Laboratory data

La3Sn13Rh4 (Pm-3n, 40 atoms per cell, diffraction) by measurement -> cell volume 925.4 Å³, or 23.14 Å³ per atom
Tl2Ba2CuO6 (Tl-2201, tetragonal, I4/mmm, 22 atoms per cell, polycrystal, in multiphase sample, Tl-deficient, XRD) by measurement -> cell volume 347.1 Å³, or 15.78 Å³ per atom
FeTa2O6 (tapiolite (trirutile), P42/mnm, Z = 2) by measurement -> cell volume 208.6 Å³, or 11.59 Å³ per atom
Re3C6O6F11 (Pnma, Z = 4, diffraction) by measurement -> cell volume 1703 Å³, or 16.37 Å³ per atom
Sr2F2Fe2OS2 (I4/mmm, Z = 2, 293 K, X-ray diffraction) by measurement -> cell volume 293.8 Å³, or 16.32 Å³ per atom
Fe3Mo3C (E9_3, Fd-3m, 112 atoms per cell) by measurement -> cell volume 1368 Å³, or 12.21 Å³ per atom
Pt2MnAl (L2_1, Fm-3m, Z = 4, some L1_0 phase present) by measurement -> cell volume 243 Å³, or 15.19 Å³ per atom
InTe2O5F (C2221, 72 atoms per cell, 293 K, diffraction) by measurement -> cell volume 1030 Å³, or 14.30 Å³ per atom